First-principles data

Calculations on barium hexaselenohypodiphosphate (Ba2P2Se6) (space group P21/c, monoclinic) with r2SCAN+rVV10 and r2SCAN yield a Fröhlich α (electrons) of 1.95, an electron-polaron binding energy Eb of 33 meV, a m*_pol (electron) of 1.3 m_e and an average energy of the polar longitudinal-optic modes of 17 meV.
With DFT-PBEsol, we obtain for Ti6Mn3Al2Tl (space group Cmmm, orthorhombic) (lattice fixed to that of Ti6Mn3TlIn2) a DOS within ~0.4 eV of EF of 0.696 states/eV per atom.
With r2SCAN shifted to the HSE06 gap, we obtain for Pr2(HPO3)3·H2O (space group P21/c, monoclinic) a refractive index in the long-wavelength limit of 1.67, an optical dielectric constant of 2.78, a real part of the complex refractive index at 589 nm of 1.68, a long-wavelength Δn of 0.040, a Δn at 589 nm of 0.042 and an Abbe value of 63.
In the lab, unstrained AlP (sphalerite, F-43m) shows an electronic permittivity of 7.5 (derived from refractive index measurements) and a refractive index of 3.1 (298 K, far infrared, below TO phonon (static)). Calculations on B3 aluminium phosphide (+1.2% [111] uniaxial strain) with r2SCAN+D3(BJ)-ATM yield a lowest Γ-point phonon frequency excluding acoustic modes (imaginary reported as negative) of 438.0 cm⁻¹, a one-third of the trace of the high-frequency dielectric tensor of 7.326, a static refractive index n(0) averaged over directions of 2.707 and a Δn (ne − no) of 0.015.
Calculations on Na2LiBi (space group P63/mmc, hexagonal) with hybrid DFT (HSE06) yield a calculated minimum direct band gap of 0.53 eV and a calculated band gap with SOC of 0.00 eV.
Calculations on Na5VCl8 (space group Cmmm, orthorhombic) with r2SCAN+U+rVV10 shifted to the HSE06 gap yield a real part of the refractive index for E ∥ a at 589 nm of 1.68, a refractive index n along [010] at λ = 589 nm of 1.63 and a refractive index n in the crystallographic c direction at λ = 589 nm of 1.69.
Calculations on LiVF3 (space group R3c, rhombohedral) with r2SCAN+U yield a Curie point of 10 K, a magnetic transition temperature (MFA) of 14 K, a Curie-Weiss temperature θCW of 14 K, a magnon band width of 4.8 meV, a spin stiffness D of 5.8 meV Å² and an A_exch of 0.13 pJ/m.
Calculations on NbVCP (space group P63mc, hexagonal) with DFT (r2SCAN) yield a Nb 4d PDOS at EF (states/eV/Nb atom) of 0.44, a V 3d PDOS at EF (states/eV/V atom) of 0.92, a C 2p PDOS at EF (states/eV/C atom) of 0.077 and a P 3p PDOS at EF (states/eV/P atom) of 0.11.
With r2SCAN+rVV10, we obtain for palladium(II) fluoride (PdF2) (space group P21/c, monoclinic) a hole DOS mass mdh of 3.4 m_e, a NV (300 K) of 1.6e+20 cm^-3 and an energy offset between the first and second valence bands of 0.09 eV.
Calculations on Li on Sn's site in α-SnSe (space group Pnma) (in the growth that favours it most) with r2SCAN+rVV10 with HSE06 band edges yield a defect formation enthalpy with the Fermi energy at midgap of 0.34 eV.
With r2SCAN with spin–orbit coupling, we obtain for electrons in InGa7As8 (space group F-43m) (remark: The undoped crystal's own electrons and holes change the coefficient by 10 μV/K or more up to 10¹⁸ per cm³ at 900 K, and the second set's often at heavier doping and lower temperature too. Those values hang on the gap, and on giving electrons and holes the same relaxation time. r2SCAN usually makes a gap too narrow. HSE06 gives these bands a gap of 1.00 eV) a Seebeck coefficient S at T = 900 K and doping concentration 1e+18 cm⁻³ of -260 μV/K and a Seebeck coefficient S at T = 900 K and doping concentration 1e+19 cm⁻³ of -138 μV/K.
With r2SCAN+rVV10, we obtain for cubic LaPb3(100)/rhombohedral Fe2O3(10-11) a shortest distance across the interface of 2.13 Å and an interface dipole of -1.89 eV.
With hybrid DFT (HSE06), we obtain for Ca5Sb3F (space group I4/mcm, tetragonal) a calculated energy gap of 1.00 eV.
Measurements on TiNiSn (F-43m) find a bulk modulus of 124.9 GPa. Calculations on half-Heusler titanium nickel tin (space group F-43m, cubic) with r2SCAN0 yield an incompressibility of 150 GPa.
Calculations on CsSnSb (space group P63mc) with DFT-PBEsol yield a mean atomic volume of 40.2 Å³/atom.
With TM, we obtain for a neutral Ti-on-Ta antisite (next to 12 Co, 2 Ta and 2 Ti) in TiTa2NbCo8 (space group Pmm2) (24-atom cell) a DOS within ~0.4 eV of EF of 1.469 states/eV per atom, a spin polarisation near the Fermi level of -22.67 %, a net spin magnetization integrated over the cell of 8.093 Bohr magnetons and a largest on-site spin moment of 0.716 Bohr magnetons.